In the laboratory, LiCdBO3 (P-6, Z = 3, diffraction) shows a cell volume of 196 Å³.
According to lab measurements, GdNi2B2C (I4/mmm, 12 atoms per cell, diffraction) has a cell volume of 132 Å³.
According to lab measurements, Zr (hcp, P63/mmc, 2 atoms per cell, 298 K) has a cell volume of 46 Å³.
According to lab measurements, CsCuUTe3 (Cmcm, 24 atoms per cell, single crystal, 113 K, single-crystal X-ray diffraction) has a cell volume of 817 Å³.
According to lab measurements, TlBa2CaCu2O7 (1212, P4/mmm, Z = 1) has a cell volume of 191 Å³.
In the laboratory, ZnAl2O4 (H1_1 (spinel type), Fd-3m, 56 atoms per cell, diffraction) shows a cell volume of 531 Å³.
In the laboratory, Fe2VO4 (cubic spinel, Fd-3m, Z = 8, 298 K) shows a cell volume of 597 Å³.
According to lab measurements, RuS2 (C2 (pyrite type), Pa-3, 12 atoms per cell) has a cell volume of 173 Å³.
According to lab measurements, Cs2HgSe2 (Pbam, 10 atoms per cell, single crystal, 100 K, single-crystal X-ray diffraction) has a cell volume of 398 Å³.
In the laboratory, Ce10Si8O3 (P6/mmm, Z = 1, 298 K, diffraction) shows a cell volume of 464 Å³.
According to lab measurements, Y (hexagonal close packed, P63/mmc, 2 atoms per cell, 298 K, average of several determinations) has a cell volume of 66 Å³.
According to lab measurements, PuSi2 (ThSi2 type, I41/amd, 12 atoms per cell, Si-rich) has a cell volume of 216 Å³.
According to lab measurements, Cs3CoI4NO3 (Pnma, Z = 4, diffraction) has a cell volume of 1670 Å³.
In the laboratory, C5H7O3N3 (P21/c, Z = 4, 90 K, diffraction) shows a cell volume of 678 Å³.
In the laboratory, K2PtBr6 (K2PtCl6 type, Fm-3m, Z = 4) shows a cell volume of 1090 Å³.
In the laboratory, U3Bi4 (Th3P4 type, I-43d, Z = 4) shows a cell volume of 822 Å³.